Simulation summary

[r²SCAN] orthorhombic MgSiN2 (Pna21): mean phonon frequency (Mg) = 334 cm-1, mean phonon frequency (Si) = 530 cm-1, mean phonon frequency (N) = 629 cm-1
[r²SCAN] lithium calcium aluminum fluoride (P-31c, No. 163): electronic permittivity by r2SCAN = 1.99
[r²SCAN] Ti3Mn2Ir (P4/mmm, No. 123): magnetisation = 0.098 T, spin polarisation at Fermi level = -64 %
[HSE] Ce2SnBr8 (C2/m, No. 12): theoretical least direct gap = 3.32 eV
[GGA-PBEsol] Pt2CoAl (P4/mmm, No. 123): net moment = 0.4 μB per atom
[r²SCAN] Heusler Co2VSi, (100)-oriented surface, terminated by VSi over 2 Co: work function = 4.1 eV
[r²SCAN] SrCu2Ag3 (P6/mmm, No. 191): mean Bader charge (Sr) = 1.41 e, mean Bader charge (Cu) = -0.15 e, mean Bader charge (Ag) = -0.37 e
[r2SCAN+rVV10] PdPtTe4 (P2/m): states at Fermi level with spin-orbit coupling = 0.47 per eV per atom
[mBEEF] Pt2Ag (P21/m, No. 11): density of states within about 0.4 eV of the Fermi level = 0.959 states/eV per atom
[r²SCAN] Sc2NiAl8 (P4/mmm, No. 123): volume = 16 Å³ per atom
[r2SCAN, from the optical spectrum] LaOsSi3 (I4mm, No. 107): plasma energy of the free electrons = 4.12 eV
[r²SCAN] Sr3CaMg (C2/m, No. 12): energy above hull = 43 meV/atom, cohesive energy = 1.84 eV/atom, density = 2.36 g/cm³
[GGA-PBEsol] BaAl2Sn2 (I4/mmm, No. 139): bulk modulus = 44 GPa
[HSE] TaPt (P4/nmm): elastic constant C13 = 191.8 GPa, elastic constant C33 = 362.6 GPa, elastic constant C44 = 143.9 GPa, Poisson's ratio (Hill average) = 0.315
[HSE06 + spin-orbit coupling] ReP3 (Pnma, No. 62), hole transport: highest power factor over relaxation time (300 K) = 3.1 ×10¹⁰ W/(m K² s), highest power factor over relaxation time (600 K) = 11 ×10¹⁰ W/(m K² s), highest power factor over relaxation time (900 K) = 21 ×10¹⁰ W/(m K² s)
[HSE] La3MoO6 (R-3) (remark: without scattering by spins): lattice thermal conductivity along a at 300 K by the Boltzmann equation in HSE06 = 7.31 W/(m K), lattice thermal conductivity along b at 300 K by the Boltzmann equation in HSE06 = 7.31 W/(m K), lattice thermal conductivity along c at 300 K by the Boltzmann equation in HSE06 = 4.94 W/(m K), mean lattice thermal conductivity with one isotope of each element at 300 K by the Boltzmann equation in HSE06 = 6.54 W/(m K), lattice thermal conductivity in its best direction at 300 K by the Boltzmann equation in HSE06 = 7.31 W/(m K)
[HSE06 + spin-orbit coupling] Hg0.25Zn0.75S0.5Te0.5/Zn0.9375Mg0.0625S0.3125Se0.6875 heterojunction, pseudomorphic on GaAs(001): electron barrier from the first layer into the second = 0.286 eV, hole barrier from the first layer into the second = 0.909 eV, theoretical first layer's gap = 1.33 eV, theoretical second layer's gap = 2.52 eV
[r²SCAN] Y3Pd2PtIn3 (P-62m): volume = 22 Å³ per atom
[r²SCAN] TiV2Mn3 (P4/mmm, No. 123): energy of formation = -0.2 eV per atom
[r²SCAN] gold, (100)-oriented surface, terminated by Au over Au: surface energy = 1.1 J/m² [measured: Au (Fm-3m): mean surface energy = 1.41 J/m² (at melting point, in vacuum, zero creep)]
[DFT-LDA] Y3Pd12Ag (P4/mmm), neutral Pd vacancy (site 1 of 5), 32-atom cell: density of states within about 0.4 eV of the Fermi level = 0.710 states/eV per atom
[r²SCAN] HoVB4 (Pbam): resistivity times mean free path along worst axis = 71.8 ×10⁻¹⁶ Ω m²
[GGA-PBEsol] BaLaMn2S5 (P4/mmm, No. 123) (remark: without LO-TO splitting): top optical phonon = 343 cm⁻¹
[r2SCAN+rVV10] CsLuS2 (P63/mmc, No. 194), at 600 K: lattice thermal conductivity = 2.0 W/(m K), isotopically pure lattice thermal conductivity = 2.0 W/(m K), lattice thermal conductivity in 100 nm grains = 1.6 W/(m K), lattice thermal diffusivity = 1.3 mm²/s, isochoric heat capacity = 1.50 MJ/(m³ K), heat capacity weighted anharmonic linewidth percent of frequency = 3.6
[r2SCAN + spin-orbit coupling] AuAlTe2 (Ibam, No. 72): undoped conductivity over relaxation time (600 K) = 0.00013 ×10¹⁸ per Ω m s, undoped conductivity over relaxation time (900 K) = 0.0066 ×10¹⁸ per Ω m s
[OFR2] VTi2SiC4 (P3m1): density of states within about 0.2 eV of the Fermi level = 0.327 states/eV per atom
[r²SCAN] CsKZnH4 (Cmcm, No. 63): electron mass (along a) = 0.49 m_e, electron mass (along c) = 0.70 m_e, electron mass (along b) = 1.5 m_e
[vdW-DF3-opt2] rocksalt rubidium fluoride (remark: without LO-TO splitting): top optical phonon = 162 cm⁻¹ [measured: highest zone-centre phonon = 156 cm⁻¹ (far-infrared reflection)]
[r2SCAN and r2SCAN+rVV10] AgAlP2Se6 (C2) (remark: signs depend on the cell's orientation): electrons' part of the Pockels coefficient (r12) = 3.73 pm/V, electrons' part of the Pockels coefficient (r61) = 3.72 pm/V, electrons' part of the Pockels coefficient (r22) = -3.53 pm/V, electrons' part of the Pockels coefficient (r32) = 0.52 pm/V, electrons' part of the Pockels coefficient (r43) = 0.28 pm/V, electrons' part of the Pockels coefficient (r41) = 0.06 pm/V
[r²SCAN] ZrTaRu2 (P4/mmm, No. 123), (101)-oriented surface: surface energy = 2.2 J/m²
[HSE] Co0.5Zn0.5TiO3 (R-3, No. 148), randomly mixed alloy: theoretical band gap = 3.7 eV
[r2SCAN+rVV10] Cm2Br3 (C2/m, No. 12): energy of formation = -1.6 eV per atom